Simulation summary

* Mn$_4$Fe$_2$AlGa in Pmmm, 2 + 2 superlattice: HSE06 net spin moment 2.34 Bohr magnetons per atom
* β-NaFeO2-type magnesium tin nitride: r2SCAN+rVV10 net spin moment 0.00 Bohr magnetons per atom
* RbReF6 in Fm-3m: r2SCAN net spin moment 0.25 Bohr magnetons per atom
* vanadium(III) chloride in R$\bar{3}$: RPBE (remark: it relaxed far from the starting structure) net spin moment 0.50 Bohr magnetons per atom
* La3Mg7Ga4 in C2/m: r2SCAN net spin moment 0.00 Bohr magnetons per atom
* Fe8Co2Ge in C2/m: r2SCAN net spin moment 2.27 Bohr magnetons per atom
* MnIr$_3$ in P2/m: PBEsol+SOC net spin moment 0.00 Bohr magnetons per atom
* Bi3PtO7 in C2221: r2SCAN net spin moment 0.00 Bohr magnetons per atom
* AlTi2V2N3 in P63/mmc: r2SCAN net spin moment 0.00 Bohr magnetons per atom
* C$_{10}$H$_{14}$B$_2$Cl$_4$CuN$_2$O$_4$ in P$\bar{1}$: r2SCAN+rVV10 net spin moment 0.03 Bohr magnetons per atom
* Sr$_2$Pd$_2$O$_5$ in P2$_1$/c: r2SCAN net spin moment 0.00 Bohr magnetons per atom
* TaWV$_2$S$_8$ in Pmm2, spins alternating (010) planes: HSE06+D3(BJ) net spin moment 0.10 Bohr magnetons per atom
* Fe$_2$Mn$_3$Ni in C2/m: PBEsol (remark: not the ground state; doubtful) net spin moment 0.28 Bohr magnetons per atom
* Co$_2$NiIn$_3$ in I4/mmm, I4/mmm order with 67% unlike pairs: PBEsol net spin moment 0.22 Bohr magnetons per atom
* MnFe3PtNi in Pmm2: r2SCAN net spin moment 2.27 Bohr magnetons per atom
* sodium ruthenium fluoride (NaRuF6) in R-3, rhombohedral: r2SCAN net spin moment 0.00 Bohr magnetons per atom
* Cr$_3$Os$_7$C$_2$ in P$\bar{6}$m2: r2SCAN net spin moment 0.00 Bohr magnetons per atom
* V$_3$FeN in Cmcm: r2SCAN net spin moment 0.00 Bohr magnetons per atom
* Mg$_2$TaMoO$_6$ in P2$_1$/m: r2SCAN+U net spin moment 0.00 Bohr magnetons per atom
* Al$_2$MoO$_6$ in P4$_2$/mnm: PBE0 net spin moment 0.00 Bohr magnetons per atom
* L10 CoPt in P4/mmm: PBEsol net spin moment 1.09 Bohr magnetons per atom [experimental value: net moment = 1.2 μB/atom]
* Y2FeC in Immm, -0.5% biaxial strain in the (001) plane: r2SCAN net spin moment 0.37 Bohr magnetons per atom
* CaCr$_2$Se$_4$ in P2/m: r2SCAN net spin moment 0.86 Bohr magnetons per atom
* La$_2$Zn$_3$Ga$_5$ in P$\bar{4}$m2: PBEsol net spin moment 0.00 Bohr magnetons per atom